DFT results

[r²SCAN] LiLa2SbO6 [P21/c], at 300 K: phonon frequency at which cumulative κ_lat reaches 50% of the total = 51 cm^-1, phonon frequency at which cumulative κ_lat reaches 90% of the total = 134 cm^-1
[r²SCAN] Sc₁₃Hf₃ [Amm2, orthorhombic]: cell volume per atom = 24.3 Å^3/atom
[r²SCAN+rVV10] trigonal La₂O₃(0001) on a Ba₂ZrS₄(001) substrate: work of separation = 0.759 J/m2, minimum distance across the interface d_min = 2.55 Å, interface dipole potential step ΔV = 0.147 eV
[r²SCAN with HSE06 band edges] Mg3ZnO4 [P4/mmm], Mg vacancy, site 2h at 0.5 0.5 0.25 (remark: further charges may be stable): (-1/-2) thermodynamic transition level above the valence band edge = 0.79 eV, (-1/-2) thermodynamic transition level below the conduction band edge = 3.74 eV
[rVV10] Pt₂S₂SeTe [P2/m, monoclinic], V_Pt⁰ (next to 4 S and 2 Se), 24-atom supercell, referenced to the pure elements: E_f = 2.13 eV
[r²SCAN] Cr₂NiRu [P4/mmm, tetragonal]: distance between the nearest chromium and nickel atoms = 2.59 Å, distance between the nearest chromium and ruthenium atoms = 2.59 Å
[r²SCAN+rVV10 shifted to the HSE06 gap] CsRbSnI₄ [I4mm, tetragonal]: theoretical blueshift of the absorption onset from the bandgap = 0.00 eV, photon energy hν at the 10 per micron onset of direct absorption = 1.79 eV, direct absorption coefficient at 589 nm = 13 per μm, photovoltaic efficiency limit of a 0.5 μm film from direct optical transitions = 33.3 %
[r²SCAN+U] Ba₃NiSb₂O₉ [P6₃/mmc, hexagonal]: dν/dP of the highest-wavenumber mode = 7.8 cm-1/GPa, Grüneisen parameter γi of the highest-wavenumber mode = 1.19, lowest mode Grüneisen parameter γi, excluding modes below 50 cm-1 = 0.4, volumetric elastic modulus = 116 GPa
[r²SCAN+rVV10] Sn₁₄Ge₂₃Si₆Te₅₇ glass (remark: a learned potential made the glass): mass density (ρ) = 5.486 g/cm^3, E-modulus = 24.977 GPa, average atomic coordination = 2.916, mean bond length = 2.779 Å, formation energy = -0.023 eV/atom
[DD-RSH-CAM] B1 zinc monoxide, -0.75% (110) biaxial strain: theoretical bandgap energy = 3.75 eV; vs experimental value: unstrained ZnO (phase not stated): band gap 3.4 eV (bulk, experimental value)
[r²SCAN] Sc₆SbAs₂S₃ [C2/m, monoclinic]: formation energy per atom = -1.75 eV/atom
[r²SCAN] Co₄Ni₄Pd [I4/mmm, tetragonal]: total magnetic moment per atom = 1.18 μB/atom
[HSE06+SOC] Cs2Pt [P63/mmc], holes (remark: The holes are so heavy that they may hop rather than move in bands, which the calculation assumes): 600 K Seebeck coefficient when doped to 1e+18 carriers per cubic centimeter = 865 μV/K, 600 K Seebeck coefficient when doped to 1e+19 carriers per cubic centimeter = 667 μV/K, 600 K Seebeck coefficient when doped to 1e+20 carriers per cubic centimeter = 469 μV/K, 600 K Seebeck coefficient when doped to 1e+21 carriers per cubic centimeter = 273 μV/K
[r²SCAN] Ca₂PdCu₃Sn₄ [P-4m2, tetragonal]: ρλ figure of merit along the worst transport axis = 22.4 ×10⁻¹⁶ Ω m²
[a thermal average over PBEsol's bands (fitted to HSE06's)] 2H-stannic sulfide, carriers: holes: hole conductivity effective mass (HSE06 bands) = 1.053 m₀
[HSE] SrAgP [P63/mmc], Ag 3d5/2 core level: binding energy relative to the valence band maximum = 367.15 eV
[HSE06+D3] antifluorite dimagnesium silicide: ω_max(Γ) with LO-TO splitting = 377 cm^-1, LO phonon frequency at Γ = 377 cm^-1; vs experimental value: zone-centre LO phonon 350 cm⁻¹ (300 K, free-carrier Drude term subtracted, dispersive Fourier reflection spectroscopy)
[r²SCAN+rVV10] C₃H₉AsN₆O₄ [P-1, triclinic]: C 2p orbital occupancy per atom = 1.9, carbon 2p band centre (filled states only, valence band top at zero) = -6.39 eV, H 1s orbital occupancy per atom = 0.5, hydrogen 1s band centre (filled states only, valence band top at zero) = -7.32 eV, As 4s orbital occupancy per atom = 0.6, arsenic 4s band centre (filled states only, valence band top at zero) = -9.20 eV
[r²SCAN+U] Bi2CuIrO8 [Cmmm]: plasma energy = 1.89 eV, √⟨v_F²⟩ = 3.11 ×10⁵ m/s, ρ0λ product = 45.4 ×10⁻¹⁶ Ω m², minimum unscreened plasma frequency = 1.85 eV, ħω_p (max) = 1.94 eV, ρλ along the most favorable axis = 43.6 ×10⁻¹⁶ Ω m²
[r²SCAN] EuRh₂As₂ [I4/mmm, tetragonal]: highest spin moment in any atom-centred sphere = 6.87 μ_B
[r²SCAN] Mg₂MnNpO₈ [Cmmm, orthorhombic]: formation energy per atom = -2.40 eV/atom
[r²SCAN+rVV10 shifted to the HSE06 gap] C10H9BrN4S [P-1]: n∞ = 1.90, high-frequency relative permittivity = 3.62, n(589 nm) = 2.00, long-wavelength refractive-index anisotropy = 0.602, birefringence at a wavelength of 589 nm = 0.738, Abbe value = 11
[r²SCAN+rVV10] Ba4GeBr3 [P2/c]: mean Bader effective charge QB of Ba = 1.24 e, mean Bader effective charge QB of Ge = -2.16 e, mean Bader effective charge QB of Br = -0.94 e
[r²SCAN] tetragonal WSi2 [I4/mmm], dilute Ru solute (remark: it replaces W; with a chemical potential of -0.94 eV for the replaced atom): solution enthalpy referenced to the pure solute element = -0.52 eV
[r²SCAN shifted to the HSE06 gap] Ca₂La₄Ti₅O₁₈ [R-3m, rhombohedral]: n∞ = 2.26, high-frequency relative permittivity = 5.09, n(589 nm) = 2.33, long-wavelength refractive-index anisotropy = 0.041, birefringence at a wavelength of 589 nm = 0.045, Abbe value = 24
[r²SCAN] CsRbAuF₆ [Cm, monoclinic]: energy above hull (E_hull) = 6 meV atom⁻¹, cohesive energy = 3.20 eV/atom, calculated density = 5.41 g/cm^3, heat of formation with spin-orbit effects included = -2.091 eV/atom
[r²SCAN] Pd8CuBi2 [C2/m]: cell volume per atom = 16.3 Å^3/atom
[r²SCAN+rVV10] Au(111) on an In₂Ge₂O₇(010) substrate (remark: this method failed a lab check: work of separation): work of separation = 1.04 J/m2
[r²SCAN+rVV10 and r²SCAN] SrIn(BF₄)F₂ [P1, triclinic]: highest longitudinal piezoelectric constant e = 0.54 C/m2, magnitude of dh = 17.9 pC/N, highest electromechanical coupling constant K² (thickness mode) = 11.5 %, largest thickness-shear coupling k² = 12.5 %, largest thin-film piezoelectric coefficient e31,f = 0.35 C/m2, maximum piezoelectric energy-harvesting figure of merit (FOM) = 2.2 GPa
[r²SCAN] magnesium dititanate [C2/c, monoclinic]: K0 = 177 GPa; vs experimental value: MgTi2O5 (Cmcm): bulk modulus 167 GPa (single crystal, high-pressure single-crystal X-ray diffraction to 8 GPa)
[r²SCAN shifted to the HSE06 gap] RbNaMgP₂O₇ [Cmc2₁, orthorhombic]: n∞ = 1.49, high-frequency relative permittivity = 2.23, n(589 nm) = 1.50, long-wavelength refractive-index anisotropy = 0.004, birefringence at a wavelength of 589 nm = 0.004, Abbe value = 79
[HSE] C4H9B5La2O15 [Cc]: theoretical bandgap energy = 6.57 eV